Q: What does r2SCAN meta-GGA give for Co4 In1 Mg1 [F-43m, No. 216]?
A: The average volume of magnesium atoms by Bader partitioning is 5.5 Å^3, the average volume of cobalt atoms by Bader partitioning is 14.5 Å^3 and the average volume of indium atoms by Bader partitioning is 18.6 Å^3.

Q: What does r2SCAN meta-GGA give for YbAl3AmO7 [Cmm2]?
A: The Yb-projected spin moment magnitude from a calculation with spin-orbit coupling is 0.35 μB, the Am-projected spin moment magnitude from a calculation with spin-orbit coupling is 5.72 μB and the spin contribution to the total magnetic moment with SOC is 5.96 μB per formula unit.

Task: estimate the r²SCAN + SOC result for H2 I1 K3 [P-3m1, No. 164].
Answer: valence-band spin splitting Δv 0.00 meV, valence-band spin-splitting coefficient α 0.00 eV Å, CB spin splitting 0.00 meV and k-linear conduction-band spin-splitting coefficient 0.00 eV Å

Task: estimate the r²SCAN with HSE06 band edges result for v_Lu in Ga1 Lu5 S9 [P-1, No. 2] (Wyckoff position 2i (0.25, 0.49, 0.01), at the chemical potential limit that most favours the defect) (remark: further charges may be stable).
Answer: formation energy E_f of the defect with charge +1 for a Fermi level at the top of the valence band 2.36 eV, formation energy E_f of the defect with charge 0 for a Fermi level at the top of the valence band 3.74 eV, formation energy E_f of the defect with charge -1 for a Fermi level at the top of the valence band 4.41 eV, formation energy E_f of the defect with charge -2 for a Fermi level at the top of the valence band 5.19 eV and formation energy E_f of the defect with charge -3 for a Fermi level at the top of the valence band 6.35 eV

Q: What does r2SCAN meta-GGA give for aluminate sodalite Sr4Al6O12S?
A: The highest LO frequency of the IR-active modes is 927 cm⁻¹.

Task: estimate the r²SCAN+rVV10 with HSE06 band edges result for F_Se in As4 Ga4 Hg1 Se1 [R3m, No. 160] (under the most favorable growth conditions for the defect).
Answer: defect formation energy E^f for a mid-gap Fermi level 0.74 eV

Task: estimate the r2SCAN meta-GGA result for C2 Fe17 Sc2 [C2/m, No. 12].
Answer: average volume of scandium atoms by Bader partitioning 11.1 Å^3, average volume of iron atoms by Bader partitioning 12.8 Å^3 and average volume of carbon atoms by Bader partitioning 10.9 Å^3

Task: estimate the r2SCAN meta-GGA result for Ca2 K3 O6 Ru1 [C2/m, No. 12].
Answer: density-of-states mass of conduction electrons 17 mₑ, effective DOS Nc (T = 300 K) 1.7e+21 cm⁻³, spacing of the two lowest conduction bands in the spin channel of the CBM 0.00 eV, hole effective mass 8.5 mₑ, m*_DOS,h 12 mₑ and valence-band effective DOS at 300 K 1.1e+21 cm⁻³

Q: What does r²SCAN+U give for Cl2 Cr1 [Pnnm, No. 58]?
A: The ratio of bulk modulus to shear modulus is 1.66, the longitudinal wave speed cL is 3.60 km/s, the transverse sound velocity is 2.08 km/s, the average speed of sound is 2.31 km/s, the Debye temperature (ΘD) is 240 K and the minimum lattice thermal conductivity κ_min is 0.53 W/(m·K).

Task: estimate the r2SCAN meta-GGA result for ThC [R-3m].
Answer: bulk modulus K 132 GPa
In experiments on ThC (Fm-3m), the bulk modulus is 147 GPa (for a composition of about ThC₀.₉₅, at 300 K, by x-ray diffraction under pressure, on a powder).

Task: estimate the r²SCAN+rVV10 result for F3 O1 V1 [Pc, No. 7].
Answer: elastic stiffness C46 -3.7 GPa

Task: estimate the isotropic Eliashberg theory in r²SCAN result for Ti2MoC2N [R-3m].
Answer: isotropic Eliashberg Tc 1.7 K